Calculated properties

Sn21O6(OH)14Cl16 (space group R32)
functional: r²SCAN with spin–orbit coupling
band gap E_g including spin-orbit coupling (r2SCAN): 3.40 eV

Pd3Se (space group P1, triclinic), neutral point defect v_Pd (9-fold site), 32-atom cell, Se-rich
functional: mBEEF
remark: doubtful: it includes the strain energy of another functional's geometry
formation energy: 0.50 eV

BaPb2Ta2O8 (space group R3m, rhombohedral)
functional: DFT (LDA)
electron effective mass m*: 0.93 mₑ

TiNbRu2 (space group Cmcm)
functional: DFT-r2SCAN
average volume per atom: 15.1 Å3/atom

CuAl3P2Se2 (space group P-4m2, tetragonal)
functional: TASK
hole effective mass (harmonic mean over directions): 0.878 mₑ

rutile-type zirconium dioxide, at 4 GPa
functional: DFT-PBEsol
average volume per atom: 12.5 Å3/atom
measured: ZrO2 (P21/c) at ambient pressure: volume 11.74 Å³/atom (diffraction)

platinum diarsenide (space group Pa-3, cubic)
functional: DFT-PBEsol
theoretical smallest direct gap: 0.97 eV

amorphous Si43Ta39Mg18 oxide
functional: DFT-r2SCAN
remark: a learned potential made the glass
formation energy per atom: -2.927 eV per atom

K2ReO4 (space group C2/m, monoclinic)
functional: DFT-r2SCAN
electron density-of-states effective mass: 7.0 mₑ
effective density of states in the conduction band at 300 K: 4.7e+20 cm^-3
energy offset of the next same-spin conduction band: 0.00 eV
hole effective mass m_p*: 9.8 mₑ
valence band DOS mass: 8.7 mₑ
effective valence band density of states (300 K): 6.5e+20 cm^-3

La2NI3 (space group C2/m, monoclinic), at 300 K
functional: r²SCAN+rVV10
median phonon group velocity (heat-carrying modes, minimum-κ direction): 0.95 km/s
median relaxation time of heat-carrying phonons along the lowest-κ direction: 22 ps

PtSeS (space group P3m1)
functional: HSE06 with spin–orbit coupling
S (undoped, 300 K): -357 μV/K
S (undoped, 600 K): -215 μV/K
S (undoped, 900 K): -158 μV/K

HoTm (space group P-6m2, hexagonal)
functional: DFT-r2SCAN
average volume per atom: 31.2 Å3/atom

trigonal lithium hexafluorozirconate (10-11), 12.6 Å film
functional: DFT-PBEsol
E_vac − E_CBM: 3.30 eV

GdOs2Al2B (space group P4/mmm, tetragonal)
functional: DFT-r2SCAN
ε″ (interband, 0.5 eV): 44
ε″ (interband, 0.75 eV): 32
ε″ (interband, 1 eV): 24
ε″ (interband, 1.25 eV): 19
ε″ (interband, 1.5 eV): 15
ε″ (interband, 2 eV): 14

CrRuRhSi (space group F-43m, cubic)
functional: DFT-r2SCAN
volume-normalised absorption cross-section of a small spherical particle in water over 400–700 nm: 9.4 μm²/μm³
volume-normalised absorption cross-section of a small spherical particle in water over 700–1350 nm: 2.6 μm²/μm³

MgCd2O3 (space group C2/m, monoclinic)
functional: DFT-r2SCAN
enthalpy of formation: -1.77 eV per atom

Ca2NiRh4As3 (space group P-4m2, tetragonal)
functional: DFT-r2SCAN
ħω_p: 3.02 eV
rms electron group velocity at E_F: 3.54 ×10⁵ m/s
product of resistivity and mean free path: 20.6 ×10⁻¹⁶ Ω m²
minimum unscreened plasma frequency: 2.66 eV
ω_p,max: 3.19 eV
product of bulk resistivity and mean free path (ρ_0λ) along the optimal axis: 18.4 ×10⁻¹⁶ Ω m²

TaRuSb (space group F-43m, cubic), point defect v_Sb
functional: r²SCAN with HSE06 band edges
remark: further charges may be stable
(+1/0) CTL above the VBM: 0.77 eV
(+1/0) CTL below the CBM: 0.52 eV
(0/-1) CTL above the VBM: 0.88 eV
(0/-1) CTL below the CBM: 0.41 eV
(-1/-2) CTL above the VBM: 1.02 eV
(-1/-2) CTL below the CBM: 0.27 eV

Ti3PdN (space group Imma, orthorhombic)
functional: DFT-r2SCAN
remark: metallic, and in good metals electrons carry most of the heat
B/G ratio: 2.33
longitudinal wave velocity: 6.94 km/s
speed of sound (transverse waves): 3.62 km/s
mean sound velocity v_m: 4.05 km/s
θ_Debye: 504 K
minimum lattice thermal conductivity κ_min: 1.4 W m-1 K-1

SrTaN2 (space group R-3m, rhombohedral)
functional: DFT-HSE06
frequency of the lowest Γ-point optical mode (negative values denote imaginary frequencies): 111.9 1/cm

SrTiNiAs2 (space group I-4m2, tetragonal)
functional: SCAN+rVV10
enthalpy of formation: -0.98 eV per atom

AuAsO4 (space group C2/c), F on O's site, site 8f at 0.02 0.23 0.07
functional: r²SCAN with HSE06 band edges
(+1/0) CTL above the VBM: 1.92 eV
(+1/0) CTL below the CBM: 1.80 eV
(0/-1) CTL above the VBM: 2.76 eV
(0/-1) CTL below the CBM: 0.96 eV

NaMg2(SeO3)2(OH) (space group Pnma, orthorhombic)
functional: r²SCAN with spin–orbit coupling
valence-band spin-splitting energy: 0.00 meV
valence-band spin-splitting coefficient α: 0.00 eV Å
conduction-electron spin splitting: 0.00 meV
CB spin-splitting coefficient α: 0.00 eV Å

2H-tungsten diselenide, P_Se–Ta_W complex
functional: DFT-HSE06
(0/-1) CTL above the VBM: 0.19 eV
(0/-1) CTL below the CBM: 1.26 eV
(-1/-2) CTL above the VBM: 0.64 eV
(-1/-2) CTL below the CBM: 0.81 eV

ZrIrGe (space group Pnma, orthorhombic)
functional: DFT-r2SCAN
K_0: 200 GPa

Li3MgZrNb3W4O24 (space group P2, monoclinic)
functional: DFT-r2SCAN
enthalpy of formation: -2.67 eV per atom

LaPdAl2 (space group Cmcm)
functional: DFT-r2SCAN
distance between the nearest palladium and aluminum atoms: 2.54 Å
distance between the nearest lanthanum and palladium atoms: 3.10 Å

SmPd2Si2 (space group I4/mmm, tetragonal)
functional: DFT-r2SCAN
remark: metallic, and in good metals electrons carry most of the heat
B/G ratio: 2.25
longitudinal wave velocity: 5.25 km/s
speed of sound (transverse waves): 2.78 km/s
mean sound velocity v_m: 3.10 km/s
θ_Debye: 357 K
minimum lattice thermal conductivity κ_min: 0.90 W m-1 K-1

HgCd2ZnTe4 (space group I-4, tetragonal)
functional: DFT-PBEsol
frequency of the lowest Γ-point optical mode (negative values denote imaginary frequencies): 30.81 1/cm
mean phonon thermal conductivity κ_ph at a temperature of 300 K: 2.141 W m-1 K-1
lattice contribution to the thermal conductivity normal to the c axis at 300 K: 2.263 W m-1 K-1
lattice contribution to the c-axis thermal conductivity at 300 K: 1.898 W m-1 K-1
average κ_L at 300 K (isotopically pure): 2.151 W m-1 K-1

Hf2ZrRu3 (space group P-3m1, trigonal)
functional: DFT-r2SCAN
enthalpy of formation: -0.81 eV per atom

pyrochlore scandium disilicate (space group Fd-3m, cubic), point defect Cl_O, site 48f at 0.43 0.12 0.12
functional: r²SCAN with HSE06 band edges
remark: further charges may be stable
(+1/0) CTL above the VBM: 4.88 eV
(+1/0) CTL below the CBM: 0.79 eV

Ag2InGaO4 (space group P-3m1), Ga vacancy
functional: r²SCAN with HSE06 band edges
remark: further charges may be stable
no. of unpaired e⁻ (charge +1): 0.00
no. of unpaired e⁻ (charge -1): 0.00
no. of unpaired e⁻ (charge -2): 1
no. of unpaired e⁻ (charge -3): 0.00